Task: estimate the r²SCAN+rVV10 result for SnSb2Te3 [P3m1].
Answer: bulk modulus 37 GPa

Q: What does r²SCAN+U give for Ca3Mn2Si4O14 [C2/c]?
A: The bulk modulus is 98 GPa.

Task: estimate the r²SCAN result for Y3Co2Ge3 [Cmcm].
Answer: bulk modulus 98 GPa

Q: What does r²SCAN+U give for BiFeO3 [R3m]?
A: The bulk modulus is 103 GPa.
Measurements on BiFeO3 (R3c) find a bulk modulus of 100 GPa (powder, synchrotron XRD in a diamond anvil cell at room temperature).

Task: estimate the r²SCAN+rVV10 result for Ca4Al2Si2O11 [C2/c].
Answer: bulk modulus 159 GPa

Q: What does r²SCAN+U+rVV10 give for Fe2O(SO4)2·7H2O [P-1]?
A: The bulk modulus is 26 GPa.

Task: estimate the r²SCAN result for RuAs3O9 [P-1].
Answer: bulk modulus 21 GPa

Q: What does r²SCAN give for MoAl4 [Cm]?
A: The bulk modulus is 119 GPa.

Task: estimate the r²SCAN result for ThHf2Fe9 [R-3m].
Answer: bulk modulus 144 GPa

Task: estimate the r²SCAN result for Y4CN [Imma].
Answer: bulk modulus 79 GPa

Q: What does r²SCAN give for Ag2Zn2Sn [P4/mbm]?
A: The bulk modulus is 81 GPa.

Q: What does PBEsol give for BaMgZn2Ga2 [P-3m1]?
A: The bulk modulus is 52 GPa.

Task: estimate the r²SCAN result for V3AuN [Pm-3m].
Answer: bulk modulus 191 GPa

Task: estimate the r²SCAN+rVV10 result for C14H8CuN8 [Cc].
Answer: bulk modulus 16 GPa

Q: What does r²SCAN give for ZrNbO4F [P2221]?
A: The bulk modulus is 153 GPa.

Task: estimate the r²SCAN+U result for InCrTeO6 [P-31c].
Answer: bulk modulus 176 GPa

Q: What does r²SCAN give for Sr6AgIn5 [Cmmm]?
A: The bulk modulus is 31 GPa.

Task: estimate the r²SCAN result for BaAg2ZrF8 [P2/m].
Answer: bulk modulus 41 GPa

Task: estimate the r²SCAN+rVV10 result for KPt6TlB2 [P6/mmm].
Answer: bulk modulus 162 GPa

Q: What does r²SCAN give for ErB2C2 [P4/mbm]?
A: The bulk modulus is 192 GPa.

Q: What does r²SCAN give for FeAlO3 [R3c]?
A: The bulk modulus is 232 GPa.

Q: What does PET-MAD-S 1.6 (machine-learned potential) give for Ga3Al4P6As [R3m]?
A: The bulk modulus is 77 GPa.

Task: estimate the r²SCAN result for ScHf2Zr7 [Immm].
Answer: bulk modulus 92 GPa

Task: estimate the r²SCAN result for Ba3Pt4In4 [Immm].
Answer: bulk modulus 71 GPa